DFT results

DFT (PBEsol) predicts that SiO2 (P6322) has a volume per atom of 16.0 Å³ per atom. Experimentally, SiO2 (P3121) has a volume of 12.58 Å³/atom (diffraction).
DFT (PBEsol) gives Hg7S2Se2Te3 (R3m, No. 160) a volume per atom of 30.3 Å³ per atom.
r2SCAN meta-GGA gives K3SbBr2F6 (C2/m, No. 12) a volume per atom of 25.1 Å³ per atom.
HSE06+D3 predicts that C2F6Se (P2_1/m, No. 11) (remark: doubtful: two programs disagree under rev-vdW-DF2) has a volume per atom of 15.0 Å³ per atom.
HSE06 hybrid DFT predicts that ordered MgSe0.5S0.5 (Pna2_1, No. 33) has a volume per atom of 24.5 Å³ per atom.
r2SCAN meta-GGA gives CaMg5In2 (Immm, No. 71) a volume per atom of 24.5 Å³ per atom.
r²SCAN+rVV10 gives NbNiTe2 (Pmna, No. 53) a volume per atom of 22.8 Å³ per atom.
r2SCAN meta-GGA predicts that Gd4N2S3 (C2/m, No. 12) has a volume per atom of 21.9 Å³ per atom.
r2SCAN meta-GGA gives ZrRhPdCu (F-43m, No. 216) a volume per atom of 15.3 Å³ per atom.
r²SCAN+rVV10 predicts that C9H9Cl2N3O3S (P-1, No. 2) has a volume per atom of 10.9 Å³ per atom.
r2SCAN meta-GGA predicts that Ni3PdSi4 (Pm, No. 6) has a volume per atom of 12.7 Å³ per atom.
r²SCAN+SOC gives Ta3Ru (P4/mmm, No. 123) a volume per atom of 16.8 Å³ per atom.
MACE-MPA-0 (machine-learned potential) gives Ta5NbTe6 (P-62m, No. 189) (remark: doubtful: it relaxed to a cell whose proportions differ from the given one's by over 8%) a volume per atom of 20.6 Å³ per atom.
r2SCAN meta-GGA gives Ca2RuCoSn4 (Amm2, No. 38) (+1% equibiaxial strain in (001)) a volume per atom of 22.0 Å³ per atom.
r2SCAN meta-GGA gives Th3Co13B2 (P6/mmm, No. 191) a volume per atom of 13.2 Å³ per atom.
r2SCAN meta-GGA predicts that Sc5Mg2Rh2In (P4/mbm, No. 127) has a volume per atom of 22.0 Å³ per atom.